Calculated properties

The Vac_{Ti} defect in titanite (calcium titanosilicate) (space group C2/c, monoclinic) was studied in r²SCAN with HSE06 band edges, where its number of unpaired electrons (q = +4) equals 0.00, its number of unpaired electrons (q = +3) equals 1, its number of unpaired electrons (q = +2) equals 0.00, its number of unpaired electrons (q = +1) equals 1, its number of unpaired electrons (q = 0) equals 2 and its number of unpaired electrons (q = -1) equals 1.
La3TiBi5 (space group P63/mcm) was studied in DFT (r2SCAN), where its ρ_calc equals 9.26 g/cm3, its energy relative to competing phases equals -1 meV per atom, its cohesive energy equals 4.04 eV atom⁻¹ and its density of states at the Fermi level equals 0.33 per eV per atom.
ordered VReS0.5Te3.5 (space group P3m1, trigonal) was studied in DFT (r2SCAN), where its average DOS within approximately ±0.4 eV of the Fermi level equals 0.448 states/eV per atom, its spin polarization near EF equals 57.80 % and its highest spin moment of any atom equals 1.382 Bohr magnetons.
Within DFT-PBE, Tl2Fe2As (space group Fmm2, orthorhombic) is found to have a volume per atom of 21.8 A^3/atom.
The Mg_{Nd} defect in β-Mo2NdRbO8 was studied in r²SCAN with HSE06 band edges, where its non-4f unpaired-electron count for net charge +1 equals 0.00, its non-4f unpaired-electron count for net charge 0 equals 1 and its non-4f unpaired-electron count for net charge -1 equals 0.00.
Cs2Pd2PtSe4 (space group Fmmm) (-0.75% biaxial strain in the (010) plane) was studied in DFT-PBEsol, where its energy relative to the unstrained structure equals 0.310 meV per atom and its ⟨σ∥⟩ (tension positive) equals -0.228 GPa.
Within r²SCAN+SOC, trirutile magnesium bismuthate (remark: The undoped crystal's own electrons and holes change the coefficient by 10 μV/K or more up to 10¹⁹ per cm³ at 300 K, up to 10²⁰ at 600 K and up to 10²⁰ at 900 K, and the second set's often at heavier doping and lower temperature too. Those values, of which some even have their sign reversed, hang on the gap, and on giving electrons and holes the same relaxation time. r2SCAN usually makes a gap too narrow. HSE06 gives these bands a gap of 1.09 eV) is found to have an undoped electrical conductivity over relaxation time along the a axis at 300 K of 0.10 ×10¹⁸ per Ω m s, an undoped electrical conductivity over relaxation time along the a axis at 600 K of 0.95 ×10¹⁸ per Ω m s, an undoped electrical conductivity over relaxation time along the a axis at 900 K of 2.5 ×10¹⁸ per Ω m s, an intrinsic c-axis conductivity per unit relaxation time (σc/τ) at T = 600 K of 0.94 ×10¹⁸ per Ω m s and an intrinsic c-axis conductivity per unit relaxation time (σc/τ) at T = 900 K of 2.5 ×10¹⁸ per Ω m s.
Within DFT (r2SCAN), Ag3Zr2Sc3 (space group Immm, orthorhombic) is found to have a heat of formation of -0.15 eV atom⁻¹.
Ba3W2O9 (space group R-3m) was studied in r²SCAN shifted to the HSE06 gap, where its index of refraction at 589 nm for light polarized perpendicular to the c-axis equals 2.24 and its refractive index along the c axis at 589 nm equals 2.12.
Within hybrid DFT (HSE06), CoB (cobalt monoboride) (space group Cmcm, orthorhombic) (+3.38% [010]/[100] shear strain) is found to have a min. optical phonon freq. at Γ (imag. as negative) of 163.1 cm^-1.
Al4Pt3La2Si2 (space group Cmmm, orthorhombic) was studied in DFT (r2SCAN), where its heat of formation equals -1.08 eV atom⁻¹.
Within r²SCAN+U, CoLaSeO6 (space group P312, trigonal) (for T = 600 K) is found to have a lattice thermal conductivity κL of 4.9 W m-1 K-1, a lattice thermal conductivity without isotope scattering of 4.9 W m-1 K-1, a κph with boundary scattering for 100 nm grains of 4.1 W m-1 K-1, a thermal diffusivity of the lattice of 1.6 mm²/s, a constant-volume heat capacity of 3.12 MJ/(m³ K) and an anharmonic phonon linewidth as a percentage of phonon frequency (weighted by heat capacity) of 1.9.
Within DFT-PBEsol, ordered KSe0.75S0.25 (space group P3m1, trigonal) is found to have a min. optical phonon freq. at Γ (imag. as negative) of 42.73 cm^-1.
Al4Si2O8(OH)F3 (space group Pc) was studied in DFT (r2SCAN), where its volume per atom equals 9.1 A^3/atom.
zincblende beryllium telluride was studied in DFT (r2SCAN), where its frequency of the strongest Raman-active phonon equals 456 cm^-1, its area percentage of the strongest Raman peak equals 100, its scattering efficiency of the strongest Raman line equals 730 ×10⁻⁹ per cm per sr, its Raman efficiency summed over all modes equals 730 ×10⁻⁹ per cm per sr and its directionally averaged high-frequency permittivity equals 6.88. Experimentally, BeTe (F-43m) has an electronic permittivity of 6.9.
CdMg2CaTeSe3 (space group Immm, orthorhombic) was studied in DFT-PBEsol, where its ρ_calc equals 4.934 g/cm3, its nearest-neighbor distance averaged over all atoms equals 2.761 Å, its cell parameter a equals 5.722 Å, its unit-cell edge length b equals 5.875 Å, its c-axis lattice parameter equals 11.33 Å and its mean Se–neighbor distance (6 nearest neighbors) equals 2.863 Å.
Within r²SCAN+rVV10 shifted to the HSE06 gap, BaSnOTe (space group Pnma) is found to have a static index of refraction (electronic only) of 3.05, an ion-clamped dielectric constant of 9.30, a refractive index n (λ = 589 nm) of 4.08, an optical birefringence (λ → ∞) of 0.881, a birefringence (λ = 589 nm) of 2.355 and a lowest photon energy with direct absorption coefficient α_dir ≥ 1 μm⁻¹ of 1.59 eV.
Within r²SCAN+rVV10, CsTlCu2I4 (space group I222) is found to have an electric field gradient Vzz at Cu of -6.57 ×10²¹ V/m², an asymmetry parameter η of the Cu EFG tensor of 0.08, a modulus of the copper nuclear quadrupole coupling e²Qq/h of 34.9 MHz, a frequency of the uppermost Cu NQR line of 17.5 MHz, an electric field gradient Vzz at I of 27.3 ×10²¹ V/m² and an asymmetry parameter η of the I EFG tensor of 0.55.
Hf2FeIr2CuGa2 (space group P-4m2) was studied in DFT (r2SCAN), where its logarithmic derivative of the magnetic moment with respect to volume equals 2.27 and its incompressibility K equals 181 GPa.
Within DFT (r2SCAN), the Mn3NiCu2O8 (10-11) surface (space group R-3m, rhombohedral) (terminated by half a plane of Mn, with Cu beneath, from the bulk band edges) is found to have a surface electron affinity χ of 3.66 eV.
AgTlSe2 (space group P-31m, trigonal) was studied in revTPSS, where its computed bandgap energy equals 0.00 eV. In experiments on AgTlSe2 (phase not stated), the band gap is 0.72 eV.
Within DFT (r2SCAN), In2AuSrGe (space group I4mm, tetragonal) (-0.5% axial strain in the [110] direction) is found to have an average DOS within approximately ±0.2 eV of the Fermi level of 0.230 states/eV per atom, an energy relative to the unstrained structure of 0.158 meV per atom and a uniaxial tensile stress (negative in compression) of -0.401 GPa.
AuNb4Ta5 (space group P4/mmm, tetragonal) was studied in DFT (r2SCAN), where its volume per atom equals 17.9 A^3/atom.
Within DFT (r2SCAN), NiMg2Sc (space group I4/mmm, tetragonal) is found to have a heat of formation of -0.19 eV atom⁻¹.
Cs3SbO3 (space group P213, cubic) was studied in r²SCAN+rVV10, where its one-dimensional r.m.s. amplitude of vibration of cesium atoms at 0 K equals 0.047 Å, its one-dimensional r.m.s. amplitude of vibration of antimony atoms at 0 K equals 0.042 Å and its one-dimensional r.m.s. amplitude of vibration of oxygen atoms at 0 K equals 0.073 Å.
Within r²SCAN+rVV10, RbSn3As3 (space group Pnma) is found to have a computed bandgap energy of 0.76 eV.
The Mg_{Hf} defect in ordered Hf0.5Zr0.5O2 (space group Pc, monoclinic) (ordered alloy structure) was studied in hybrid DFT (HSE06), where its net spin moment at charge -1 equals 1 Bohr magnetons and its net spin moment at charge -2 equals 0 Bohr magnetons.
Pm-3m TbMg(111) on P3121 IrGe4(0001) was studied in r²SCAN+rVV10, where its ideal work of separation (W_sep) equals 3.52 J m-2, its d_min (film–substrate) equals 2.63 Å and its ΔΦ (TbMg relative to IrGe4) equals -1.80 eV.
the Nb2Ta13 (201) surface (space group P42/mnm, tetragonal) was studied in DFT (r2SCAN), where its surface energy equals 2.79 J m-2.
Cr2MnAg3Se6 (space group C2/m, monoclinic) was studied in DFT (r2SCAN), where its single-crystal elastic constant C11 equals 117 GPa, its single-crystal elastic constant C12 equals 48.6 GPa, its single-crystal elastic constant C13 equals 57.6 GPa, its single-crystal elastic constant C22 equals 117 GPa, its single-crystal elastic constant C23 equals 60.1 GPa and its single-crystal elastic constant C33 equals 101 GPa.
ScLaGe (space group P4/nmm, tetragonal) was studied in DFT (r2SCAN), where its single-crystal elastic constant C11 equals 112 GPa, its single-crystal elastic constant C12 equals 38.7 GPa, its single-crystal elastic constant C13 equals 38.0 GPa, its single-crystal elastic constant C33 equals 115 GPa, its single-crystal elastic constant C44 equals 36.6 GPa and its single-crystal elastic constant C66 equals 42.5 GPa.
Within DFT (r2SCAN), Na3PaF8 (sodium octafluoroprotactinate) (space group Pm-3m, cubic) is found to have a spacing of the two lowest CBs of 0.00 eV, a mh* of 3.8 m_e, a density-of-states mass md* for holes of 7.3 m_e, an effective density of states in the valence band at 300 K of 4.9e+20 per cm³ and an energy separation ΔE to the next valence band of 0.00 eV.